Simulation summary

| Formula | Symmetry | Method | Remark | Result | observed |
|---|---|---|---|---|---|
| AgBi4F13 | I-4 | DFT-r2SCAN | - | electronic dielectric constant 3.28; lattice contribution to the static dielectric constant 27.7; refractive index n 1.81; linear birefringence 0.002; reflectivity below the band gap 0.083; electronic polarizability 25.8 Å³ per formula unit | - |
| monoclinic Ag$_{2}$Y$_{2}$Te$_{3}$S | #8 | r²SCAN and r²SCAN+rVV10 | - | electronic dielectric constant 9.42; lattice contribution to the static dielectric constant 9.37; refractive index n 3.07; linear birefringence 0.114; reflectivity below the band gap 0.258; electronic polarizability 38.3 Å³ per formula unit | - |
| triclinic RhCu$_{2}$Ba$_{2}$F$_{12}$ | #2 | DFT-HSE06 | - | electronic dielectric constant 4.83; refractive index n 2.20; linear birefringence 1.354; reflectivity below the band gap 0.140; electronic polarizability 30.5 Å³ per formula unit | - |
| orthorhombic MnK$_{2}$Se$_{2}$ | #72 | r²SCAN+rVV10 and HSE06 | - | electronic dielectric constant 3.81; lattice contribution to the static dielectric constant 3.08; refractive index n 1.95; linear birefringence 0.158; reflectivity below the band gap 0.104; electronic polarizability 17.0 Å³ per formula unit | - |
| Sr3AlSbO7 | I4mm | DFT-r2SCAN | - | electronic dielectric constant 3.62; lattice contribution to the static dielectric constant 12.0; refractive index n 1.90; linear birefringence 0.025; reflectivity below the band gap 0.097; electronic polarizability 17.5 Å³ per formula unit | - |
| SrSiF6 | R-3m | DFT-HSE06 | - | electronic dielectric constant 2.08; refractive index n 1.44; linear birefringence 0.022; reflectivity below the band gap 0.033; electronic polarizability 5.89 Å³ per formula unit | - |
| defect chalcopyrite CdGa2Se4 | I-4 | DFT-HSE06 | - | electronic dielectric constant 6.36; refractive index n 2.52; linear birefringence 0.006; reflectivity below the band gap 0.187; electronic polarizability 27.3 Å³ per formula unit | electronic permittivity = 6.2 (along c) |
| Na3Y(BO3)2 | P21/c | DFT-r2SCAN | - | electronic dielectric constant 2.64; lattice contribution to the static dielectric constant 6.45; refractive index n 1.63; linear birefringence 0.028; reflectivity below the band gap 0.057; electronic polarizability 12.2 Å³ per formula unit | - |
| orthorhombic gadolinium orthogallate | #62 | DFT-HSE06 | - | electronic dielectric constant 4.17; refractive index n 2.04; linear birefringence 0.028; reflectivity below the band gap 0.117; electronic polarizability 6.88 Å³ per formula unit | - |
| trigonal CAS2 | #165 | DFT-r2SCAN | - | electronic dielectric constant 2.53; lattice contribution to the static dielectric constant 3.62; refractive index n 1.59; linear birefringence 0.006; reflectivity below the band gap 0.052; electronic polarizability 13.4 Å³ per formula unit | CaAl2Si2O8 (P-1): size of the birefringence = 0.01334 (at 589 nm, universal stage); CaAl2Si2O8 (anorthite, P-1): refractive index = 1.585 (at 589 nm, average over directions) |
| orthorhombic Al$_{2}$Se$_{2}$S | #44 | DFT-HSE06 | - | electronic dielectric constant 5.04; refractive index n 2.25; linear birefringence 0.051; reflectivity below the band gap 0.147; electronic polarizability 16.3 Å³ per formula unit | - |
| tetragonal In$_{2}$Ba$_{3}$O$_{5}$Cl$_{2}$ | #139 | DFT-HSE06 | - | electronic dielectric constant 3.69; refractive index n 1.92; linear birefringence 0.046; reflectivity below the band gap 0.100; electronic polarizability 25.7 Å³ per formula unit | - |
| Nb2Co2GaSb | I-42d | DFT-HSE06 | - | electronic dielectric constant 20.3; refractive index n 4.50; linear birefringence 0.005; reflectivity below the band gap 0.405; electronic polarizability 20.3 Å³ per formula unit | - |
| rhombohedral BiSbTeSe$_{2}$ | #160 | r²SCAN and r²SCAN+rVV10 | - | electronic dielectric constant 21.1; lattice contribution to the static dielectric constant 55.5; refractive index n 4.59; linear birefringence 1.126; reflectivity below the band gap 0.413; electronic polarizability 31.1 Å³ per formula unit | BiSbTeSe2 (alloy, R-3m): electronic permittivity = 35 (in the basal plane, infrared reflectance and interference fringes) |
| Eu2Sn2O7 | Fd-3m | DFT-HSE06 | - | electronic dielectric constant 4.02; refractive index n 2.01; linear birefringence 0.000; reflectivity below the band gap 0.112; electronic polarizability 17.4 Å³ per formula unit | - |
| orthorhombic zinc monoarsenide | #61 | DFT-r2SCAN | - | electronic dielectric constant 16.49; lowest optical phonon frequency ω$_{opt}$(Γ) 58 cm-1; highest zone-centre vibrational frequency including the LO shift 260 cm-1; average frequency of the IR-active modes 113 cm-1 | - |
| RhInO$_{3}$ perovskite | - | DFT-HSE06 | - | electronic dielectric constant 6.44; refractive index n 2.54; linear birefringence 0.032; reflectivity below the band gap 0.189; electronic polarizability 8.49 Å³ per formula unit | - |
| BaBi2F12 | P-1 | r²SCAN and r²SCAN+rVV10 | - | electronic dielectric constant 2.53; lattice contribution to the static dielectric constant 4.57; refractive index n 1.59; linear birefringence 0.034; reflectivity below the band gap 0.052; electronic polarizability 17.3 Å³ per formula unit | - |
| orthorhombic strontium trisulfide | #41 | DFT-HSE06 | - | electronic dielectric constant 4.59; refractive index n 2.14; linear birefringence 0.086; reflectivity below the band gap 0.132; electronic polarizability 12.8 Å³ per formula unit | - |
| tetragonal Ho$_{3}$PON$_{4}$ | #140 | DFT-r2SCAN | has imaginary modes | electronic dielectric constant 6.25; refractive index n 2.50; linear birefringence 0.018; reflectivity below the band gap 0.184; electronic polarizability 15.9 Å³ per formula unit; maximum polar LO phonon wavenumber 1057 cm-1 | - |
| tetragonal trilead tetraoxide | #135 | DFT-HSE06 | - | electronic dielectric constant 4.94; refractive index n 2.22; linear birefringence 0.034; reflectivity below the band gap 0.144; electronic polarizability 17.8 Å³ per formula unit | refractive index = 2.4 (minium, at 589 nm), size of the birefringence = 0.01 (tetragonal, at 589 nm) |
| tetragonal AgLaOTe | #129 | DFT-HSE06 | - | electronic dielectric constant 7.03; refractive index n 2.65; linear birefringence 0.068; reflectivity below the band gap 0.204; electronic polarizability 14.3 Å³ per formula unit | - |
| monoclinic V$_{2}$TiO$_{6}$ | #12 | HSE06, on the structure from r²SCAN+U | - | electronic dielectric constant 5.34 | - |
| tetragonal PdCs$_{2}$I$_{2}$Cl$_{4}$ | #139 | DFT-HSE06 | - | electronic dielectric constant 5.93; refractive index n 2.43; linear birefringence 1.334; reflectivity below the band gap 0.174; electronic polarizability 42.7 Å³ per formula unit | - |
| rhombohedral PdMnBi$_{2}$O$_{6}$ | #146 | DFT-HSE06 | - | electronic dielectric constant 10.7; refractive index n 3.27; linear birefringence 0.108; reflectivity below the band gap 0.282; electronic polarizability 23.5 Å³ per formula unit | - |
| monoclinic V$_{2}$Ti$_{2}$O$_{7}$ | #12 | DFT-HSE06 | - | electronic dielectric constant 4.61; refractive index n 2.15; linear birefringence 0.091; reflectivity below the band gap 0.133; electronic polarizability 17.4 Å³ per formula unit | - |
| triclinic Ag$_{2}$CuN$_{4}$O$_{12}$ | #2 | r²SCAN and HSE06 | - | electronic dielectric constant 2.80; lattice contribution to the static dielectric constant 4.06; refractive index n 1.67; linear birefringence 0.066; reflectivity below the band gap 0.063; electronic polarizability 21.3 Å³ per formula unit | - |
| herzenbergite (stannous sulfide) | - | B3LYP | - | electronic dielectric constant 6.80 | electronic permittivity = 14 (single crystal, along c, 300 K, oscillator fit to polarised far-infrared reflectivity) |
| monoclinic C$_{2}$H$_{3}$MnN$_{9}$O | #14 | DFT-HSE06 | - | electronic dielectric constant 3.00; refractive index n 1.73; linear birefringence 0.285; reflectivity below the band gap 0.072; electronic polarizability 14.9 Å³ per formula unit | - |
| T′-phase neodymium copper oxide | - | r²SCAN and HSE06 | - | electronic dielectric constant 4.72; lattice contribution to the static dielectric constant 11.6; refractive index n 2.17; linear birefringence 0.268; reflectivity below the band gap 0.136; electronic polarizability 12.6 Å³ per formula unit | - |
| vacancy-ordered double perovskite Cs2PtBr6 | Fm-3m | r²SCAN and r²SCAN+rVV10 | - | electronic dielectric constant 3.84; lattice contribution to the static dielectric constant 1.78; refractive index n 1.96; linear birefringence 0.000; reflectivity below the band gap 0.105; electronic polarizability 34.4 Å³ per formula unit | refractive index = 1.972 (powder, at 589 nm, grain immersion in white light) |
| tetragonal Ba$_{4}$As$_{2}$O | #107 | DFT-HSE06 | - | electronic dielectric constant 7.30; refractive index n 2.70; linear birefringence 0.050; reflectivity below the band gap 0.211; electronic polarizability 36.8 Å³ per formula unit | - |